Calculated properties

Q: What does PBEsol give for Nb4BAs3 (P63/mmc, hexagonal)?
A: The average volume per atom is 16 Å^3/atom.

Task: estimate the rMS-RPBEl result for Zr2O (P42/mnm, tetragonal).
Answer: average volume per atom 16 Å^3/atom

Task: estimate the rigid-ion Morse (force field) result for rutile tin(IV) oxide (uniaxially strained by +2.4% along [001]).
Answer: average volume per atom 12 Å^3/atom
In the lab, unstrained SnO2 (P42/mnm) shows a volume of 11.97 Å³/atom (diffraction).

Task: estimate the r2SCAN result for Zr2VAl3 (P4/mmm).
Answer: average volume per atom 18 Å^3/atom

Q: What does PBEsol give for Ti2Ag5Au (Cmmm, orthorhombic)?
A: The average volume per atom is 16 Å^3/atom.

Task: estimate the MACE-MPA-0 (machine-learned potential) result for Fe5Sn7 (I4mm, tetragonal).
Answer: average volume per atom 19 Å^3/atom

Q: What does PET-MAD-S 1.6 (machine-learned potential) give for LaPtSi2 (Cmcm, orthorhombic)?
A: The average volume per atom is 20 Å^3/atom.

Task: estimate the r²SCAN+D4 result for divanadium pentoxide (Cc, monoclinic).
Answer: average volume per atom 13 Å^3/atom
Experiment gives V2O5 (Pmmn) a volume of 12.91 Å³/atom (diffraction).

Task: estimate the r2SCAN result for GaTaN2 (R3m, rhombohedral).
Answer: average volume per atom 11 Å^3/atom

Task: estimate the r2SCAN result for TiMo2Al (Fm-3m, cubic).
Answer: average volume per atom 15 Å^3/atom

Task: estimate the HSE06 result for BaPdAs (P-6m2).
Answer: average volume per atom 26 Å^3/atom

Q: What does PBE0 give for cubic caesium tin chloride?
A: The average volume per atom is 35 Å^3/atom.
As measured, it has a volume of 33.35 Å³/atom (diffraction).

Task: estimate the r2SCAN result for MoAlSb (I4mm, tetragonal).
Answer: average volume per atom 17 Å^3/atom

Q: What does r²SCAN+rVV10 give for La4ZrAs5 (I4, tetragonal)?
A: The average volume per atom is 27 Å^3/atom.

Task: estimate the r2SCAN result for Li4HfTiO6 (C2, monoclinic).
Answer: average volume per atom 9 Å^3/atom

Q: What does r2SCAN give for LaSc5Ru6 (Immm)?
A: The average volume per atom is 17 Å^3/atom.

Task: estimate the r²SCAN+rVV10 result for ordered YSb0.75As0.25 (Pm-3m, cubic).
Answer: average volume per atom 28 Å^3/atom

Task: estimate the r2SCAN result for SrCaAgGa (Amm2).
Answer: average volume per atom 29 Å^3/atom

Task: estimate the RPBE result for Th3P4-type La3Se4.
Answer: average volume per atom 28 Å^3/atom
In experiments on it, the volume is 26.45 Å³/atom (diffraction).

Q: What does PBEsol give for Ag5Al2 (P-1, triclinic)?
A: The average volume per atom is 16 Å^3/atom.

Q: What does r2SCAN give for TbMn2Ge2 (I4/mmm, tetragonal)?
A: The average volume per atom is 18 Å^3/atom.

Q: What does r2SCAN give for InGa3Sn3 (R-3, rhombohedral)?
A: The average volume per atom is 24 Å^3/atom.

Q: What does PBEsol give for InAl3P3Sb (Pmm2, orthorhombic) (ε_biax = +1.5% in the (001) plane)?
A: The average volume per atom is 24 Å^3/atom.

Task: estimate the r2SCAN result for Ni2PdGe2 (P4/nmm, tetragonal).
Answer: average volume per atom 15 Å^3/atom